Computed values

compound  symmetry  method  remark  formation energy [eV per atom]  observed
ZrCd₃  Pm-3m  DFT (r2SCAN)  -  -0.13  -
Fe₂Pd  Immm  DFT (r2SCAN)  -  -0.05  -
NbPtAl  P6₃/mmc  DFT (r2SCAN)  -  -0.76  -
AuBiTe  C2/c  r2SCAN+SOC  doubtful: it includes the strain energy of another functional's geometry  -0.10  -
La₇Ga₁₆WO₃₆  Cm  DFT (r2SCAN)  -  -2.51  -
Cd₃Hg₅S₆Se₂  P3m1  DFT (r2SCAN)  -  -0.44  -
LaYPdCu  Amm2  MACE-MPA-0 (machine-learned potential)  -  -0.53  -
CaIrPtGe₂  P4/nmm  DFT (r2SCAN)  -  -0.80  -
Pd₂AuSn₂  P3m1  r2SCAN+SOC  -  -0.36  -
PbCl2-type cadmium(II) fluoride  -  TM  -  -2.32  CdF2 (Fm-3m): formation enthalpy = -700 kJ/mol (298 K, thermochemical tables)
NdAuAl  Pnma  DFT (r2SCAN)  -  -0.81  -
ordered Hf₀.₂₅Zr₀.₇₅Ru  R-3m  DFT (r2SCAN)  -  -0.76  -
Ra3PI2  C2/m  r2SCAN+rVV10  -  -1.54  -
Na₂SrZrCl₈  P2/m  r2SCAN+rVV10  -  -2.31  -
Sr3In2N4  C2/c  DFT (r2SCAN)  -  -0.53  -
Sc₃MnCu₂  P4/mmm  DFT (r2SCAN)  -  -0.19  -
Sr₄Au₃In  Pmm2  DFT (r2SCAN)  -  -0.72  -
barium monoxide  P6₃/mmc  DFT (r2SCAN)  -  -2.75  BaO (Fm-3m): formation enthalpy = -553.5 kJ/mol
ordered Hf₀.₅Ti₀.₅Li  P4mm  MACE-MPA-0 (machine-learned potential)  -  0.12  -
Sc₃OsAl₃Si₂  P-62m  DFT (r2SCAN)  -  -0.79  -
CoPt  P-3m1  RPA@PBEsol  doubtful: it includes the strain energy of another functional's geometry  -0.09  CoPt (P4/mmm): formation enthalpy = -25 kJ/mol, or -0.13 eV/atom (thermochemical compilation)
Bi₂S₂ICl  Pmm2  r2SCAN+D4  -  -0.61  -
Rb₂CuVSe₄  Fddd  r2SCAN+rVV10  -  -1.06  -
zinc monoarsenide  Pbca  r2SCAN-L  -  -0.17  -
Be₂InSi₂N₅  P2₁  DFT (r2SCAN)  -  -1.05  -
Ba5Zn3  P4/mmm  r2SCAN+rVV10  -  -0.14  -
TaCoPt2Al4  P4/mmm  DFT (r2SCAN)  doubtful: it includes the strain energy of another functional's geometry  -0.58  -
Ti₂Ni₂IrPdAl₂  P-4m2  DFT (r2SCAN)  -  -0.76  -
Nb₃WS₈  R-3m  r2SCAN+D3(BJ)  -  -1.10  -
HgZn5Te6  P3m1  DFT (PBEsol)  -  -0.34  -
cubic CsSnCl3  Pm-3m  B3LYP  -  -1.57  -
AgCuMnF₆  P4₂nm  r2SCAN+U  -  -2.07  -